crystal & space group & system & functional & remark & result & experimental value \\
\hline
KScSn$_2$Br$_8$ & #10 & 119Sn Mössbauer parameters & r²SCAN+rVV10 & - & isomer shift against CaSnO3 or SnO2 (Sn) 4.17 mm/s; quadrupole splitting (Sn) 0.31 mm/s; field gradient Vzz (Sn) -3.63 ×10²¹ V/m²; field gradient's asymmetry (Sn) 0.31 & - \\
K2ReF6 & P-3m1 & - & r²SCAN & - & highest phonon frequency 617 cm-1; mean phonon frequency 238 cm-1; Debye temperature of the mean phonon frequency 456 K; widest phonon gap 222 cm-1; zero point energy 44.2 meV/atom; isochoric specific heat at 298 K 0.514 J/(g K) & - \\
tetragonal Mo5Si3 & I4/mcm & at 2 GPa & GGA-PBEsol & - & volume 14.0 Å³/atom & Mo5Si3 (I4/mcm) at ambient pressure: volume = 14.17 Å³/atom (diffraction) \\
AgAu$_4$Zn$_2$ & #139 & - & r²SCAN & - & absorption of a small sphere in water (400 to 700 nm) 22 μm²/μm³; absorption of a small sphere in water (700 to 1350 nm) 2.3 μm²/μm³ & - \\
a-As$_{0.45}$Se$_{0.36}$Ge$_{0.19}$ & - & - & r²SCAN with HSE06's shift & a learned potential made the glass & refractive index at 1550 nm 3.115 & - \\
BaNdN & #129 & - & HSE12 & - & theoretical band gap 0.00 eV & - \\
Ga$_5$AlSb$_3$As$_3$ & #156 & - & HSE & - & theoretical band gap 0.26 eV & - \\
LaTi$_2$Zn & #99 & - & PET-OMat-S (machine-learned potential) & - & shear modulus (Hill average) 25.45 GPa; Young's modulus (Hill average) 67.59 GPa; elastic constant C11 87.35 GPa; elastic constant C12 44.72 GPa; elastic constant C13 58.67 GPa; elastic constant C33 95.19 GPa & - \\
Mg$_2$In$_3$Sn$_3$ & #47 & - & r²SCAN & - & elastic constant (C44) 4.3 GPa; elastic constant (C55) 19.8 GPa; elastic constant (C66) 4.7 GPa & - \\
ordered CuGe$_{0.5}$Si$_{0.5}$As$_2$ & #82 & - & r²SCAN & - & mean Bader basin volume (Cu) 15.4 Å³; mean Bader basin volume (Ge) 19.4 Å³; mean Bader basin volume (Si) 14.6 Å³; mean Bader basin volume (As) 25.4 Å³ & - \\
PtSi/Si (111) interface, with segregated Ti & - & - & r²SCAN with HSE06 band edges & this method failed its lab check & electron barrier 0.51 eV; hole barrier 0.61 eV & - \\
Be3N2 & Ia-3 & - & r²SCAN & - & isochoric specific heat at 298 K 1.13 J/(g K) & - \\
Ag$_5$Au$_3$S$_4$ & #1 & - & r²SCAN & - & electron density of states mass 0.61 m_e; effective density of conduction states at 300 K 1.2e+19 per cm³; distance to the next conduction band 0.70 eV; hole mass 0.76 m_e; hole density of states mass 1.0 m_e; effective density of valence states at 300 K 2.5e+19 per cm³ & - \\
ordered CaSe$_{0.75}$S$_{0.25}$ & #123 & - & r²SCAN+rVV10 & - & energy above hull 9 meV/atom; cohesive energy 4.87 eV/atom; density 3.56 g/cm³ & - \\
CaMg$_4$Sn$_5$ & #123 & - & r²SCAN & - & states at the Fermi level 0.45 per eV per atom & - \\
Hf$_2$PdAl$_3$ & #166 & - & MACE-MPA-0 (machine-learned potential) & without LO-TO splitting & highest zone-center phonon frequency 406 cm-1 & - \\